For Cf, the first ionization energy is 6.28 eV.

The first ionization energy of Es is 6.37 eV.